monoclinic LiYbP₄O₁₂ in C2/c
functional: r2SCAN
electrons per atom (filled shells, Yb 5d): 1.1
band centre from the valence band top (filled shells, Yb 5d): -3.53 eV
electrons per atom (filled shells, Yb 4f): 13
band centre from the valence band top (filled shells, Yb 4f): -1.16 eV
electrons per atom (filled shells, P 3p): 1.1
band centre from the valence band top (filled shells, P 3p): -5.67 eV

orthorhombic FeSiO₃ in Pbca
functional: LDA
remark: it relaxed far from the starting structure
volume: 11 Å³ per atom
expt.: volume 10.94 Å³/atom (diffraction)

tetragonal FeRuP in P4/nmm
functional: r2SCAN
resistivity times mean free path along worst axis: 46.9 ×10⁻¹⁶ Ω m²

tetragonal NbMnRh₆ in P4/mmm
functional: r2SCAN
field gradient Vzz (Nb): -1.74 ×10²¹ V/m²
field gradient's asymmetry (Nb): 0.06
quadrupole coupling size (Nb): 13.5 MHz
highest NQR line (Nb): 2.25 MHz
field gradient Vzz (Mn): -0.32 ×10²¹ V/m²
field gradient's asymmetry (Mn): 0.07

tetragonal BaAuAl₂Ge in I4mm
functional: r2SCAN
permittivity at 633 nm (ε1): 11
permittivity at 633 nm (ε2): 22

monoclinic V₃S₄ in C2/m
functional: HSE06
electron mass in the lightest direction: 0.35 m_e
electron mass in the heaviest direction: 1.7 m_e
electron density of states mass: 1.4 m_e
effective density of conduction states at 300 K: 4e+19 per cm³
hole mass: 0.42 m_e
hole mass in the lightest direction: 0.19 m_e

orthorhombic Sr₂SnO₄ in Cmce, substitutional aluminum on the tin site
functional: r²SCAN with HSE06 band edges
remark: further charges may be stable
zero phonon line (electron capture at charge 0): 3.13 eV
relaxation energy (electron capture at charge 0): 1.26 eV
mean phonon energy (electron capture at charge 0): 51 meV
lower bound on the Huang Rhys factor (electron capture at charge 0): 24.6
classical barrier to nonradiative capture (electron capture at charge 0): 0.69 eV
emission peak if radiative (electron capture at charge 0): 1.86 eV

cubic Cu₃HgTe₄ in P-43m
functional: PBEsol
volume: 23 Å³ per atom

tetragonal TaNb₆ in I4/mmm
functional: PET-MAD-S 1.6 (machine-learned potential)
formation energy: 0.0 eV per atom

B3 ZnO
functional: HSE06
computed band gap: 2.4 eV
expt.: band gap 3.27 eV (zinc blende)

tetragonal ZrNbSi₂As₂ in P4mm, same cell size and shape as TiNbSi₂As₂
functional: rev-vdW-DF2
computed band gap: 0.0 eV

SrRh6Sn3Sb in P-6m2
functional: r2SCAN
absorption of a small sphere in water (400 to 700 nm): 18 μm²/μm³
absorption of a small sphere in water (700 to 1350 nm): 4.9 μm²/μm³

ZnSiAs2 in P-4m2
functional: r²SCAN+rVV10
bulk modulus: 80 GPa

BeCdGe2As4 in I-4
functional: NEVPT2
energy of Co²⁺'s ⁴T1(F) band: 1.06 eV
energy of Co²⁺'s ⁴T1(P) band: 2.46 eV

rhombohedral CaMgAu₄Zn₂ in R-3m
functional: r2SCAN
mean Bader charge (Ca): 1.45 e
mean Bader charge (Mg): 1.63 e
mean Bader charge (Au): -1.00 e
mean Bader charge (Zn): 0.46 e

rhombohedral BaSc₂O(BO₃)₂ in R32
functional: r2SCAN
nearest neighbours (B–O): 1.37 Å
nearest neighbours (Sc–O): 1.89 Å
nearest neighbours (Ba–O): 2.76 Å

tetragonal HfZrSi₂O₈ in I-4m2, absolute temperature 300 K
functional: r2SCAN
lattice thermal conductivity (a): 17 W/(m K)
lattice thermal conductivity (b): 17 W/(m K)
lattice thermal conductivity (c): 18 W/(m K)

cubic Mn₄Ir₇Ge₆ in Im-3m
functional: r2SCAN
net magnetic moment: 1.1 μB per atom

tetragonal AgTe₂Se in I4/mmm
functional: r²SCAN+rVV10
electrons per atom (filled shells, Se 4p): 4.4
band centre from the Fermi level (filled shells, Se 4p): -3.34 eV

tetragonal Zn₂SnTe₄ in P-42m
functional: HSE06
computed least direct gap: 0.36 eV
computed band gap with spin-orbit coupling: 0.17 eV
computed least direct gap with spin-orbit coupling: 0.17 eV

orthorhombic Sr₂Ca₅Sn₃N₂ in Cmmm
functional: r2SCAN
field gradient Vzz (Sr): -8.22 ×10²¹ V/m²
field gradient's asymmetry (Sr): 0.09
quadrupole coupling size (Sr): 60.6 MHz
highest NQR line (Sr): 10.1 MHz
field gradient Vzz (N): 1.29 ×10²¹ V/m²
field gradient's asymmetry (N): 0.65

orthorhombic TiO₂ in Pbcn
functional: r2SCAN
shear modulus: 110 GPa
Young's modulus: 280 GPa
Poisson ratio: 0.28
density: 4.28 g/cm³
hydrostatic bulk modulus: 207 GPa
universal anisotropy index: 0.30
expt.: TiO2 (phase not stated): shear modulus 111 GPa, density 4.23 g/cm³ (fully dense); TiO2 (rutile, P42/mnm): bulk modulus 211.5 GPa (adiabatic); TiO2 (tetragonal): Young's modulus 283 GPa, Poisson's ratio 0.268 (293 K, polycrystal average from single-crystal data)

rhombohedral ZnIn₂SnO₆ in R3
functional: r2SCAN
highest phonon frequency: 653 cm-1
highest longitudinal phonon frequency at gamma: 651 cm-1
mean phonon frequency: 334 cm-1
Debye temperature of the mean phonon frequency: 641 K
widest phonon gap: 13 cm-1
zero point energy: 62.1 meV/atom

orthorhombic RbCuPuS₃ in Cmcm
functional: r²SCAN+rVV10
nearest neighbours (Cu–S): 2.29 Å
nearest neighbours (Pu–S): 2.69 Å
nearest neighbours (Rb–S): 3.31 Å

tetragonal Zr₃AuGa in P4₂nm
functional: r2SCAN
volume: 20 Å³ per atom

cubic HfPtNiIn in F-43m
functional: LDA
density of states within about 0.2 eV of the Fermi level: 0.639 states/eV per atom
mean Fermi velocity: 4.512 10⁵ m/s

tetragonal Cd₂SnSiP₄ in I-4
functional: r2SCAN
remark: signs depend on the cell's orientation
ions' part of the Pockels coefficient (r41): -0.06 pm/V
ions' part of the Pockels coefficient (r63): 0.04 pm/V
ions' part of the Pockels coefficient (r51): -0.06 pm/V
ions' part of the Pockels coefficient (r13): -0.16 pm/V

tetragonal WO₃ in P-42₁m, substitutional iron on the tungsten site, 1 of 8 replaced
functional: r2SCAN
computed widest gap near the Fermi level: 0.535 eV
computed gap between filled and empty levels: 0.000 eV
expt.: WO3 (P21/c): band gap 2.7 eV (n-type)

tetragonal AlZrSbO₆ in P4₂nm
functional: r2SCAN
computed band gap: 3.3 eV

monoclinic Ag₂Cr₂SiS₆ in C2/m, substitutional phosphorus on the sulfur site (3-fold site), 1 of 18 replaced
functional: r2SCAN
remark: not the ground state
net spin moment of the cell: 17 μB
largest spin moment on one atom: 2.855 μB

monoclinic LaC in C2/m
functional: r²SCAN+rVV10
plasma frequency: 2.99 eV
rms Fermi velocity: 4.08 ×10⁵ m/s
resistivity times mean free path: 23.8 ×10⁻¹⁶ Ω m²
lowest plasma frequency: 2.50 eV
highest plasma frequency: 3.58 eV
resistivity times mean free path along best axis: 18.1 ×10⁻¹⁶ Ω m²

amorphous SiO₂-CaO (molar ratio 58:42)
functional: r²SCAN+rVV10
remark: a learned potential made the glass
Cahill-Pohl minimum thermal conductivity at 300 K: 1.0 W/(m K)
Cahill-Pohl minimum thermal conductivity at high temperature: 1.2 W/(m K)
longitudinal speed of sound: 5.96 km/s
transverse speed of sound: 3.23 km/s